- Cu3Au-type Pt3Cd, -1.6% equibiaxial strain in (001): r2SCAN+SOC V/N 16 Å³ per atom
- HfTa2P (space group I-4): DFT (r2SCAN) V/N 17 Å³ per atom
- LaAg2 (space group Imma): DFT (r2SCAN) V/N 24 Å³ per atom
- Ir0.25Rh0.75Si (space group #62), random-alloy phase: DFT (r2SCAN) V/N 14 Å³ per atom
- tetragonal Cl4 Cs2 F2 Ge1 (space group #139), at a pressure of 2 GPa: optB88-vdW V/N 24 Å³ per atom
- tetragonal Ag1 Hg2 In1 Te4 (space group #121): DFT (PBEsol) V/N 34 Å³ per atom
- tetragonal Ir2 Nb2 Pr1 (space group #139): DFT (PBEsol) V/N 21 Å³ per atom
- KPbHgCl5 (space group C2/c): r2SCAN+rVV10 V/N 32 Å³ per atom
- cubic As1 Cs1 Rb2 (space group #225): SCAN+rVV10 V/N 38 Å³ per atom
- rhombohedral Mg4 Ni3 Pd1 (space group #166): DFT (r2SCAN) V/N 14 Å³ per atom
- monoclinic O4 Pd1 Ru2 (space group #6): DFT (r2SCAN) V/N 11 Å³ per atom
- orthorhombic ordered In0.4Al0.6As0.6Sb0.4 (space group #44): DFT (PBEsol) V/N 27 Å³ per atom
- monoclinic Cu1 In2 La8 (space group #12): DFT (r2SCAN) V/N 32 Å³ per atom
- triclinic C14H20MnN2S10 (space group #2): optB88-vdW V/N 13 Å³ per atom
- hexagonal P1 Pt1 Sr1 (space group #187): DFT (r2SCAN) V/N 22 Å³ per atom
- hexagonal Au5 Sc1 (space group #189): HISS V/N 18 Å³ per atom
- triclinic C12H8O4 (space group #2): r2SCAN+rVV10 V/N 9 Å³ per atom [lab value: volume = 9.79 Å³/atom (diffraction)]
- hexagonal Ac1 Ag2 (space group #191): DFT (r2SCAN) V/N 27 Å³ per atom
- tetragonal ordered Ge0.5Si0.5C (space group #115), at a pressure of 2 GPa: GFN1-xTB (tight binding) V/N 12 Å³ per atom
- SrSiO3 (space group Pna21): DFT (r2SCAN) V/N 17 Å³ per atom [lab value: SrSiO3 (C2/c): volume = 14.87 Å³/atom (293 K, diffraction)]
- WPt (space group Pmma): hybrid DFT (HSE06) V/N 15 Å³ per atom
- monoclinic K1 O8 V3 (space group #11): r2SCAN+rVV10 V/N 14 Å³ per atom
- KWO3F (space group P-6): DFT (r2SCAN) V/N 16 Å³ per atom
- B2 HfRu: DFT (LDA) V/N 16 Å³ per atom [lab value: volume = 16.90 Å³/atom (diffraction)]
- orthorhombic ordered ZrPTe0.5Se0.5 (space group #44): hybrid DFT (HSE06) V/N 20 Å³ per atom
- BaMn2C2 (space group I4/mmm): DFT (r2SCAN) V/N 15 Å³ per atom
- orthorhombic Hf1 La1 Se5 Y1 (space group #19): r2SCAN+rVV10 V/N 24 Å³ per atom
- CoPt2 (space group Immm), spins parallel: vdW-DF2 V/N 16 Å³ per atom
- orthorhombic Al1 P1 Sc2 (space group #63): DFT (r2SCAN) V/N 20 Å³ per atom
- Sc4BBr6 (space group Pbam): r2SCAN+rVV10 V/N 26 Å³ per atom
- tetragonal Fe1 Ni2 Pd1 (space group #123): DFT (r2SCAN) V/N 12 Å³ per atom
- rhombohedral Np1 O4 Pa1 (space group #166): DFT (r2SCAN) V/N 14 Å³ per atom